[r2SCAN+rVV10] Mn2SnSe4 in Pnma: root-mean-square displacement of Mn along one axis at 298 K = 0.129 angstrom, root-mean-square displacement of Sn along one axis at 298 K = 0.106 angstrom, root-mean-square displacement of Se along one axis at 298 K = 0.108 angstrom
[r²SCAN] cubic CoMoV2 in No. 225, neutral vanadium on the Co site, 32-atom simulation cell, with respect to the elemental phases: defect formation energy = -0.17 eV
[r²SCAN] orthorhombic InS in No. 58: ΔE_f = -0.71 eV atom⁻¹ [expt.: formation enthalpy -140 kJ/mol (298 K, thermochemical tables)]
[r2SCAN+rVV10] ZrRu (110) [Pm-3m]/SrO2 (001) [I4/mmm] junction: d_min (film–substrate) = 1.97 angstrom, interfacial dipole shift = 0.573 eV